First-principles data

Q: What does r2SCAN meta-GGA give for Rb₃CaPb₂F₉ (P3̄m1)?
A: The electric field gradient Vzz at Ca is -0.042 ×10²¹ V/m², the EFG asymmetry parameter η at the Ca site is 0.00, the unsigned quadrupole coupling constant (QCC) of Ca is 0.041 MHz, the highest Ca NQR frequency is 0.009 MHz, the electric field gradient Vzz at Pb is 0.069 ×10²¹ V/m² and the EFG asymmetry parameter η at the Pb site is 0.00.

Task: estimate the HSE06 + spin-orbit coupling result for free carriers (electrons) in ordered PbZr₀.₇₅Ti₀.₂₅O₃ (I4mm).
Answer: maximum power factor divided by relaxation time at 900 K with a Seebeck coefficient magnitude of at least 100 μV/K 13 ×10¹⁰ W/(m K² s)

Q: What does r²SCAN+U give for Cu4FeTiO6 (Cm)?
A: The maximum local magnetic moment is 3.89 μ_B, the μ0M is 0.00 T and the magnetic energy difference ΔE = E_other − EFM (lowest-energy other order) is -25 meV per magnetic atom.

Q: What does PET-OMat-S (machine-learned potential) give for Fe₅Ge (P3̄m1)?
A: The bulk modulus B is 139 GPa.

Q: What does r²SCAN+U shifted to the HSE06 gap give for NiPaF₆ (Fm3̄m)?
A: The zero-frequency electronic refractive index is 1.44, the electronic dielectric constant is 2.06, the refractive index at 589 nm is 1.45, the νd is 70, the lowest photon energy with direct absorption coefficient α_dir ≥ 1 μm⁻¹ is 5.94 eV and the calculated excess of the optical onset over the energy gap is 2.65 eV.

Task: estimate the PET-OMat-S (machine-learned potential) result for TiAuIn₂ (P4/mmm) (-3.6% uniaxial strain along [001]).
Answer: minimum optical phonon frequency ω_min at the Γ point (imaginary modes negative) 50.86 cm^-1

Q: What does r²SCAN+rVV10 give for La6Sn2AsTe3 (C2/m)?
A: The mean net atomic charge of La from Bader analysis is 1.56 e, the mean net atomic charge of Sn from Bader analysis is -1.77 e, the mean net atomic charge of As from Bader analysis is -1.77 e and the mean net atomic charge of Te from Bader analysis is -1.34 e.

Q: What does HSE06 hybrid DFT give for the point defect V_Au⁰ in La₅Pd₂Au (I4/mcm) (32-atom cell)?
A: The electronic DOS in a window of about ±0.4 eV centered on the Fermi energy is 0.891 states/eV per atom.

Q: What does r²SCAN+rVV10 give for Rb₃Ca₂NpS₆ (C2/m)?
A: The occupied S 3p band centre relative to the VBM is -1.62 eV.

Q: What does OFR2 give for ordered WSi₀.₅Ge₀.₅ (P2/m)?
A: The formation energy from the elements is 0.4 eV atom⁻¹.

Task: estimate the r²SCAN+rVV10 result for Y₂Se₅O₁₃ (P1̄).
Answer: bulk modulus B 36 GPa

Q: What does evGW0@r²SCAN give for InAl3As4 (Pmm2)?
A: The calculated band gap is 2.0 eV.

Task: estimate the r2SCAN meta-GGA result for MgB₂C₆ (P2₁/c).
Answer: calculated band gap 0.3 eV

Task: estimate the r2SCAN meta-GGA result for BiPd₃O₆ (Cmmm).
Answer: average imaginary part of the interband relative permittivity (800–2500 nm) 10

Task: estimate the PBEsol+DMFT result for FeB-type manganese monoboride (Pnma).
Answer: maximum PM-phase persistent d-shell moment 1.137 μ_B, largest unscreened (instantaneous) d-shell local moment 2.169 μ_B and quasi-particle mass in units of the bare band mass 2.839

Q: What does r²SCAN shifted to the HSE06 gap give for CuSbS2 (C2/c)?
A: The calculated excess of the optical onset over the energy gap is 0.09 eV, the lowest photon energy with direct absorption coefficient α_dir ≥ 10 μm⁻¹ is 2.12 eV, the α_dir(589 nm) is 9.3 per μm and the maximum theoretical PV efficiency for a 0.5-micrometer-thick absorber (direct absorption only) is 21.6 %.

Task: estimate the r²SCAN+rVV10 with HSE06 band edges result for Pnnm CaBr2(110) on R-3m B(10-11).
Answer: valence band offset Ev(CaBr₂) − Ev(B) -2.66 eV and conduction band offset Ec(CaBr₂) − Ec(B) 1.17 eV

Q: What does r²SCAN+rVV10 give for ordered BaSe₀.₂₅S₀.₇₅ (P2/m)?
A: The band gap pressure coefficient is -23.1 meV/GPa, the calculated bandgap volume deformation potential αV is 0.99 eV, the calculated volume deformation potential of the minimum direct band gap is 0.92 eV and the K is 42.8 GPa.

Task: estimate the r2SCAN meta-GGA result for Ag2CdGeO4 (I-4).
Answer: calculated band gap 0.0 eV

Task: estimate the r2SCAN meta-GGA result for Fe₃Ge (Pm3̄m) (+2% biaxial strain in the (001) plane).
Answer: electronic DOS in a window of about ±0.2 eV centered on the Fermi energy 0.396 states/eV per atom, ⟨vF⟩ 5.254 10⁵ m/s, electron spin polarization in an energy window around EF 4.18 %, maximum atom-resolved spin moment 2.737 μ_B, strain energy 4.690 meV atom⁻¹ and average of the two in-plane principal stresses (tension taken as positive) 3.036 GPa
When unstrained Fe3Ge (Pm-3m) is measured, the ordered moment is 2.2 μB (for Fe, magnetization and Mossbauer spectroscopy).

Q: What does WC give for ScRh₄In₃ (Pmmm)?
A: The electronic DOS in a window of about ±0.2 eV centered on the Fermi energy is 0.297 states/eV per atom.

Q: What does r2SCAN meta-GGA give for the point defect Ti_Ta (site 1 of 4) in Ta₂CN (P6̄m2) (4.17% Ti)?
A: The electronic DOS in a window of about ±0.4 eV centered on the Fermi energy is 0.520 states/eV per atom.

Q: What does r²SCAN+U give for Fe₄(PO₄)₃ (Cc)?
A: The stiffness coefficient c46 is 4.7 GPa.

Q: What does r²SCAN + spin-orbit coupling give for free carriers (electrons) in TbPdAs (Pnma) (remark: The undoped crystal's own electrons and holes change the coefficient by 10 μV/K or more up to 10¹⁹ per cm³ at 300 K, up to 10²⁰ at 600 K and up to 10²⁰ at 900 K, and the second set's often at heavier doping and lower temperature too. Those values hang on the overlap, and on giving electrons and holes the same relaxation time. r2SCAN can close a real gap. In the DFT code and without spin-orbit coupling, HSE06 gives these bands no gap)?
A: The thermopower at 600 K for a doping level of 1e+18 cm⁻³ is -10 uV/K, the thermopower at 600 K for a doping level of 1e+19 cm⁻³ is -26 uV/K, the thermopower at 600 K for a doping level of 1e+20 cm⁻³ is -129 uV/K and the thermopower at 600 K for a doping level of 1e+21 cm⁻³ is -87 uV/K.

Task: estimate the DD-RSH-CAM result for MgGa₂Se₂Te₂ (P1).
Answer: calculated minimum direct band gap 2.695 eV

Task: estimate the r²SCAN+rVV10 result for PdCr₂Te₄ (Fd3̄m).
Answer: μ0M 0.36 T and degree of spin polarisation at the Fermi energy 6 %

Task: estimate the r2SCAN meta-GGA result for dicobalt boride (Co₂B) (I4/mcm).
Answer: cell parameter a 4.922 Å and lattice parameter c 4.258 Å
As measured, Co2B (I4/mcm) has a = 5.016, c = 4.22 Å (CuAl2 type, X-ray powder diffraction).

Q: What does DFT-LDA give for LiCaRuGa₃ (R3m) (+1.5% biaxial strain in the (0001) plane)?
A: The calculated band gap is 0.0 eV.

Q: What does r²SCAN+rVV10 give for BaGe₆ (R3̄m)?
A: The magnetic moment is 0.0 Bohr magnetons per atom.

Q: What does HSE06 hybrid DFT give for NaAgSn₂Br₆ (R3)?
A: The calculated band gap is 3.0 eV.

Q: What does r2SCAN meta-GGA give for BaSn₂F₁₀ (C2/c)?
A: The formation energy relative to the convex hull is 2 meV atom⁻¹, the cohesive energy per atom is 4.42 eV atom⁻¹, the ρ_calc is 5.05 g/cm^3 and the formation energy with SOC is -3.077 eV atom⁻¹.

Task: estimate the r²SCAN+U+rVV10 result for Fe₅Te₂I₈ (Cm).
Answer: magnetic moment 0.0 Bohr magnetons per atom